DFT results

crystal & symmetry & system & method & remark & result & expt. \\
\hline
monoclinic Na$_{3}$BN$_{2}$ & P2$_{1}$/c & at 300 K & DFT (r2SCAN) & - & lattice thermal conductivity 2.6 W/(m K); isotopically pure lattice thermal conductivity 2.6 W/(m K); lattice thermal conductivity in 100 nm grains 2.2 W/(m K); lattice thermal diffusivity 1.1 mm²/s; isochoric heat capacity 2.36 MJ/(m³ K); heat capacity weighted anharmonic linewidth percent of frequency 3.1 & - \\
tetragonal Al$_{2}$BeSiN$_{4}$ & I$\bar{4}$2m & Ti$_{Al}$ center, in the growth that favours it most & r2SCAN with HSE06 band edges & further charges may be stable & formation energy with Fermi level at valence band top (charge +1) -1.43 eV & - \\
monoclinic AgTlSbTe$_{3}$ & P2$_{1}$/m & - & r2SCAN+rVV10 & - & mean Bader charge (Tl) 0.46 e; mean Bader charge (Ag) 0.10 e; mean Bader charge (Sb) 0.66 e; mean Bader charge (Te) -0.41 e & - \\
hexagonal ZrTe & P$\bar{6}$m2 & - & DFT (r2SCAN) & - & density of states within about 0.2 eV of the Fermi level 0.144 states/eV per atom & - \\
Fddd TiGe2(111) on Pnma Sr2Ge(100) & - & - & r2SCAN+rVV10 with HSE06 band edges & this method failed a lab check: a barrier's change between two metals on one substrate & electron barrier 0.62 eV; hole barrier 0.16 eV & - \\
CeIrPt & Imma & - & DFT (PBEsol) & - & volume 18.1 Å³ per atom & - \\
orthorhombic PtCa$_{3}$ & Pnma & - & DFT (r2SCAN) & - & states at Fermi level with spin-orbit coupling 0.56 per eV per atom; cohesive energy with spin-orbit coupling 3.47 eV/atom & - \\
monoclinic Ga$_{4}$Mg$_{7}$Ca$_{3}$ & C2/m & - & DFT (r2SCAN) & - & mean Bader charge (Ca) 1.33 e; mean Bader charge (Mg) 1.14 e; mean Bader charge (Ga) -2.99 e & - \\
tetragonal CuNiScSi$_{2}$ & I$\bar{4}$m2 & - & DFT (r2SCAN) & - & bulk modulus 145 GPa & - \\
rhombohedral WZnF$_{6}$ & R$\bar{3}$ & - & r2SCAN+U & - & mean phonon frequency (Zn) 186 cm-1; mean phonon frequency (W) 176 cm-1; mean phonon frequency (F) 285 cm-1 & - \\
RePt & P-6m2 & - & DFT (r2SCAN) & - & volume 14.8 Å³ per atom & - \\
monoclinic TcP$_{2}$O$_{7}$ & P2$_{1}$ & - & DFT (r2SCAN) & - & mean Bader charge (Tc) 2.33 e; mean Bader charge (P) 3.90 e; mean Bader charge (O) -1.45 e & - \\
Mg2VO3(PO4) & Cm & - & DFT (r2SCAN) & signs depend on the cell's orientation & piezoelectric strain coefficient (d31) -5.4 pC/N; piezoelectric strain coefficient (d32) 0.1 pC/N; piezoelectric strain coefficient (d33) 3.2 pC/N; piezoelectric strain coefficient (d35) 5.7 pC/N & - \\
TiV2C & Cmcm & - & SevenNet-l3i5 (machine-learned potential) & doubtful: it relaxed to a cell whose proportions differ from the given one's by over 8% & lowest optical phonon at the zone centre (negative if imaginary) 149.4 cm⁻¹ & - \\
orthorhombic La$_{4}$O$_{4}$SeS$_{2}$ & Amm2 & - & r2SCAN shifted to the HSE06 gap & - & onset of direct absorption at 1 per μm 3.38 eV; calculated onset above band gap 0.22 eV; onset of direct absorption at 10 per μm 3.47 eV; direct absorption at 589 nm 0.00 per μm; efficiency of an ideal solar cell 0.5 μm thick by direct absorption 1.7 % & - \\
orthorhombic GeS & Pnma & - & rev-vdW-DF2 & - & calculated smallest direct gap 1.146 eV & smallest direct gap = 1.7 eV (single crystal, 20 K, photoreflectance) \\
tetragonal Ga$_{2}$NiMn & P4/mmm & - & DFT (r2SCAN) & - & log moment slope with log volume 1.10 & - \\
triclinic V$_{5}$Li$_{6}$O$_{12}$ & P1 & - & r2SCAN+U & - & hole mass (at 22° from the normal to the ac plane) 3.9 m_e; hole mass (at 25° from a) 6.6 m_e; hole mass (at 14° from [111]) 19 m_e & - \\
tetragonal ZnAg$_{2}$O$_{4}$ & I4$_{1}$/a & - & DFT (r2SCAN) & - & nearest neighbours (Ag–O) 2.00 Å; nearest neighbours (Zn–O) 2.07 Å & - \\
monoclinic SrGeSb$_{2}$O$_{8}$ & C2/m & - & LAK & - & volume 14.5 Å³ per atom & - \\
monoclinic ScYO$_{4}$ & Cm & -0.5% biaxial strain in the (001) plane & hybrid DFT (HSE06) & - & calculated smallest direct gap 5.612 eV; hole mass (harmonic mean over directions) 1.907 m_e; energy relative to the unstrained cell 0.596 meV/atom; mean in-plane stress, positive in tension -1.422 GPa & - \\
tetragonal PdRh$_{5}$Mg$_{2}$B$_{2}$ & P4/mbm & - & DFT (r2SCAN) & - & nearest neighbours (Rh–B) 2.11 Å; nearest neighbours (Mg–B) 2.67 Å; nearest neighbours (Rh–Pd) 2.67 Å & - \\
Dy3CuGeS7 & P63 & - & DFT (r2SCAN) & - & bulk modulus 68 GPa & - \\
monoclinic BaTeF$_{6}$ & C2/m & - & HSE06+BSE & - & binding energy of the lowest direct exciton 2.041 eV; energy of the lowest bright exciton 3.603 eV; refractive index at 589 nm with excitons 1.664 & - \\
monoclinic Sn$_{2}$BaO$_{3}$ & C2/c & Co$_{Sn}$ center, in the growth that favours it most & r2SCAN with HSE06 band edges & further charges may be stable & formation energy with Fermi level in mid gap 1.25 eV & - \\
monoclinic C$_{9}$H$_{9}$Br$_{2}$CuN$_{2}$ & C2/m & - & r2SCAN+rVV10 & - & volume 11.1 Å³ per atom & volume = 11.66 Å³/atom (293 K, diffraction) \\
Pmc2$_{1}$ AlGaN$_{2}$(010) [wurtzite (10-10)] covered by Pn$\bar{3}$m cuprous oxide (111) & - & - & r2SCAN+rVV10 with HSE06 band edges & - & valence offset (film less substrate) 1.28 eV; conduction offset (film less substrate) -1.15 eV & - \\
orthorhombic Zn$_{3}$Rb$_{2}$S$_{4}$ & Ibam & - & DFT (r2SCAN) & - & formation energy -1.16 eV per atom & - \\
LiSn2BrCl4 & C2/m & Br vacancy, in the growth that favours it most & r2SCAN+rVV10 with HSE06 band edges & By its imaginary polar vibration the perfect crystal would distort at 0 K, and these numbers are for the undistorted form & formation energy with Fermi level in mid gap 0.37 eV & - \\
MnO(SO4) & C2/c & - & hybrid DFT (HSE06) & - & sizes of the largest moments within atomic spheres (Mn) 2.31 μB & - \\
rhombohedral Cu$_{2}$AlBa & R3m & - & DFT (r2SCAN) & - & volume 23.3 Å³ per atom & - \\
rhombohedral ZnCo$_{4}$Nb$_{3}$ & R$\bar{3}$m & - & DFT (r2SCAN) & - & formation energy -0.15 eV per atom & - \\